Pm-3m MgAu(111) on C2/c LaNbO4(22-1) by r²SCAN+rVV10 → smallest cross-interface atomic separation 1.94 angstrom, interface dipole (ID) 0.597 eV
Cu2HfI6 (space group P21/c), I vacancy by the study of a defect in HSE06 (with r²SCAN+rVV10's lattice and size correction) → HSE06 donor charge transition level below the conduction band minimum 0.66 eV, defect acceptor charge transition level (CTL) relative to EV from the HSE06 hybrid functional 2.56 eV, energy distance from the I vacancy's deepest charge transition level to the closer band edge with the HSE06 hybrid functional 0.66 eV
alpha-sodium disulfide by DFT (r2SCAN) (remark: signs depend on the cell's orientation) → piezoelectric stress constant (e11) -0.06 C/m2
CoPt2Zn (space group Pmmm) by DFT (r2SCAN) → plasma frequency 6.30 eV, square root of the mean-square Fermi velocity 7.67 ×10⁵ m/s, resistivity–mean free path product (ρλ) 10.5 ×10⁻¹⁶ Ω m², ωp,min 5.44 eV, largest principal plasma frequency 6.70 eV, ρλ along the most favorable axis 8.61 ×10⁻¹⁶ Ω m²
MnAsO2At (space group P21/m) by DFT (r2SCAN) → modulus of the Mn atomic spin moment with SO coupling 4.20 Bohr magnetons
RbErBeF6 (space group P21/m) by DFT (r2SCAN) → conduction-band density-of-states effective mass 0.59 mₑ, effective density of states in the conduction band at room temperature 1.1e+19 per cm³, energy separation between the two lowest conduction bands 0.79 eV
Bi4As3S (space group Pm) by r²SCAN+rVV10 → plasma frequency 4.54 eV, square root of the mean-square Fermi velocity 7.75 ×10⁵ m/s, resistivity–mean free path product (ρλ) 20.0 ×10⁻¹⁶ Ω m², ωp,min 3.33 eV, largest principal plasma frequency 5.88 eV, ρλ along the most favorable axis 13.4 ×10⁻¹⁶ Ω m²
(001)-oriented Sb2S6O21 surface (space group P-1), O termination above O and S, from the bulk band edges by r²SCAN+rVV10 → surface electron affinity χ 4.16 eV
La3ScZn4 (space group P4/mmm) by DFT (r2SCAN) → ρ × λ (worst axis) 41.6 ×10⁻¹⁶ Ω m², spin polarisation of the current -16 %
La2RuIr3Ga4 (space group P-4m2) by DFT (r2SCAN) → perceptual lightness L* 80, colour parameter a* -2, CIE b* 2, C* value in CIELAB color space 3
Sc6RuPt5 (space group Cmmm) by DFT (r2SCAN) → Sc–Pt nearest-neighbor distance 2.78 angstrom, Sc–Ru nearest-neighbor distance 2.81 angstrom
β-iron selenide (space group P4/nmm), T = 300 K by r²SCAN+rVV10 → phonon thermal conductivity (κph) 6.5 W/m·K, lattice thermal conductivity without isotope scattering 6.6 W/m·K, lattice thermal conductivity at a grain size of 100 nm 4.3 W/m·K, phonon thermal diffusivity Dph 3.5 mm²/s, CV per unit volume 1.85 MJ/(m³ K), anharmonic linewidth/frequency (heat-capacity-weighted, %) 1.5
ZnAlSbTe (space group R3m), H at an interstitial site (H_i), under the most favorable growth conditions for the defect by r²SCAN+rVV10 with HSE06 band edges → energy of formation for net charge +1 with the electron chemical potential at the VBM 1.08 eV, energy of formation for net charge 0 with the electron chemical potential at the VBM 2.60 eV, energy of formation for net charge -1 with the electron chemical potential at the VBM 2.74 eV
(011)-oriented Ba4Ga2O7 surface (space group P2_1/c) by DFT (r2SCAN) → specific surface energy 0.83 J/m²
Zn2SeS (space group P-4m2), H at an interstitial site (H_i) by hybrid DFT (HSE06) → (+/-) level relative to the valence band maximum 1.90 eV, (+/-) level's depth below the conduction band minimum 0.86 eV
rhombohedral dysprosium oxyfluoride, holes by hybrid DFT (HSE06) → peak τ-scaled power factor σS²/τ at room temperature 18 ×10¹⁰ W/(m K² s), peak τ-scaled power factor σS²/τ at 600 K 32 ×10¹⁰ W/(m K² s), peak τ-scaled power factor σS²/τ at 900 K 39 ×10¹⁰ W/(m K² s)
La8PdZn2 (space group C2/m) by DFT (r2SCAN) → hyperbolic window width 0.00 eV, ⟨ε2^inter⟩ (800–2500 nm) 54
Li2AcPuO6 (space group R-3) by DFT (r2SCAN) → energy above the hull (EAH) 11 meV atom⁻¹, cohesion energy 5.42 eV per atom, density ρ 6.92 g/cc, heat of formation with spin-orbit effects included -2.793 eV per atom
Ra2Pt3O8 (space group C2/m) by DFT (r2SCAN) → energy above the hull (EAH) 54 meV atom⁻¹, cohesion energy 4.66 eV per atom, density ρ 9.32 g/cc, heat of formation with spin-orbit effects included -1.401 eV per atom
Ge/Si0.90625Sn0.09375 on Si0.25Ge0.75(110) by HSE06 + spin-orbit coupling → barrier height for electrons going from Ge to Si0.90625Sn0.09375 -0.334 eV, barrier height for holes going from Ge to Si0.90625Sn0.09375 0.542 eV, computed energy gap of Ge 0.646 eV, computed energy gap of Si0.90625Sn0.09375 0.854 eV
Cd4TeSe3 (space group P-43m), Se-site N (NSe), under the most favorable growth conditions for the defect by r²SCAN+rVV10 with HSE06 band edges (remark: further charges may be stable) → defect formation energy E^f for a mid-gap Fermi level 2.95 eV
CaCu5-type LaNi5 (space group P6/mmm) by BEEF-vdW → atomic volume 14.7 Å3/atom [experiment: volume 14.42 Å³/atom (diffraction)]
Ho(10-10) grown on MgGeN2(010) by r²SCAN+rVV10 (remark: this method failed a lab check: work of separation) → work of separation 2.75 J/m²
KFeAs (space group P4/nmm) by r²SCAN+rVV10 shifted to the HSE06 gap → computed excess of the optical onset over the energy gap 0.05 eV, direct optical absorption onset E_onset at 10 μm⁻¹ 2.01 eV, direct contribution to the absorption coefficient at 589 nm 15 per μm, theoretical maximum power conversion efficiency of a 0.5 μm thick solar cell from direct absorption 30.2 %
Cr4Co4Ga3 (space group I4/mmm), double counting: fixed, kelvin: 600 by PBEsol+DMFT at 600 K with a fixed double counting, paramagnetic → band gap of the paramagnetic state from DMFT 0.0 eV, DMFT mass enhancement 1.80, DMFT Sommerfeld coefficient Cel/T per formula unit 69.5 mJ/(mol K²), long-time local moment from DMFT 0.90 Bohr magnetons, DMFT local moment μ_loc (instantaneous) 2.23 Bohr magnetons
Ni2Cu3Al2In3 (space group Cm) by hybrid DFT (HSE06) (remark: doubtful: it includes the strain energy of another functional's geometry) → formation energy -0.22 eV per atom
WMoCr2 (space group Fm-3m) by DFT (r2SCAN) → number of electrons in occupied 5d states per W atom 4.8, tungsten 5d band centre (filled states only, Fermi level at zero) -3.03 eV, number of electrons in occupied 4d states per Mo atom 5.2, molybdenum 4d band centre (filled states only, Fermi level at zero) -3.06 eV, number of electrons in occupied 3d states per Cr atom 5.2, chromium 3d band centre (filled states only, Fermi level at zero) -2.31 eV
zirconium diselenide (space group R-3m), constrained to the ZrS2 lattice by r²SCAN+D3(BJ) → min. optical phonon freq. at Γ (imag. as negative) 33.70 cm⁻¹
cubic gallium arsenide, Si–vacancy complex (SiGa–VAs) by DFT (r2SCAN) (remark: Si_Ga–v_As(-1) can rearrange into a lower defect; Si_Ga–v_As can rearrange into a lower defect) → (0/-) level relative to the valence band maximum 0.85 eV
CuCoO2 (space group P42/mmc) by r²SCAN+U → atomic volume 11.3 Å3/atom [experiment: CuCoO2 (R-3m): volume 10.05 Å³/atom (diffraction)]
Mn3Ti(PO4)4 (space group Pm) by r²SCAN+U → 46 component of the elastic stiffness tensor in Voigt notation 0.0 GPa
thallium(III) selenide (space group C2/c) by r²SCAN + spin-orbit coupling (remark: The undoped crystal's own electrons and holes change the coefficient by 10 μV/K or more up to 10¹⁸ per cm³ at 600 K and up to 10¹⁹ at 900 K, and the second set's often at heavier doping and lower temperature too. Those values, of which some even have their sign reversed, hang on the gap, and on giving electrons and holes the same relaxation time. r2SCAN usually makes a gap too narrow. HSE06 gives these bands a gap of 0.97 eV) → undoped Seebeck coefficient at 600 K -447 μV K⁻¹, undoped Seebeck coefficient at 900 K -345 μV K⁻¹